According to DFT (r2SCAN), LiGaCl4 (space group No. 14) has an optical permittivity ε_opt of 2.66, an ionic dielectric constant of 3.13, a refractive index n of 1.63, an optical anisotropy Δn of 0.054, a sub-bandgap reflectance of 0.057 and a high-frequency polarizability α∞ of 12.6 Å³ per formula unit.
According to DFT (r2SCAN), BaGe4O9 (space group No. 150) has an optical permittivity ε_opt of 3.24, an ionic dielectric constant of 7.28, a refractive index n of 1.80, an optical anisotropy Δn of 0.020, a sub-bandgap reflectance of 0.082 and a high-frequency polarizability α∞ of 19.0 Å³ per formula unit. Experiment gives BaGe4O9 (P321) a refractive index of 1.797 (at 589 nm, in the basal plane, polarizing microscope).
At the hybrid DFT (HSE06) level, Rb2CO3 (space group No. 14) shows an optical permittivity ε_opt of 2.29, a refractive index n of 1.51, an optical anisotropy Δn of 0.099, a sub-bandgap reflectance of 0.042 and a high-frequency polarizability α∞ of 7.75 Å³ per formula unit.
According to hybrid DFT (HSE06), BaGd2Sc2O7 (space group No. 136) has an optical permittivity ε_opt of 4.08, a refractive index n of 2.02, an optical anisotropy Δn of 0.004, a sub-bandgap reflectance of 0.114 and a high-frequency polarizability α∞ of 20.1 Å³ per formula unit.